Computed values

1. trigonal gadolinium(III) hydride (GdH3) in #165: DFT-r2SCAN calculated Eg 0.30 eV; vs observed: GdH3 (P-3c1): optical gap 2.55 eV (at an unstated temperature, by optical transmission, on a film)
2. Li2CdUCl8 in P2/m: r2SCAN+U energy above the ground-state hull 40 meV atom⁻¹, crystallographic density Dx 3.59 g/cc
3. tetragonal lithium calcium germanate (Li2CaGeO4) in #121, point defect V_Li: r2SCAN with HSE06 band edges (remark: further charges may be stable) zero-phonon line for electron capture in charge state 0 4.66 eV, Franck-Condon shift dFC for capture of an electron by a center of charge 0 1.28 eV, average phonon energy for electron capture in charge state 0 57 meV, lower bound to the Huang-Rhys S factor for electron capture at a centre in charge state 0 22.7, classical energy barrier to non-radiative electron capture by the defect in charge state 0 2.21 eV, peak emission energy Eem for electron capture at charge 0 (if radiative) 3.37 eV
4. orthorhombic ZrCrCuS4(001) surface in #74, terminated by 2 S over 2 Zr, from the bulk band edges: DFT-r2SCAN surface electron affinity 5.07 eV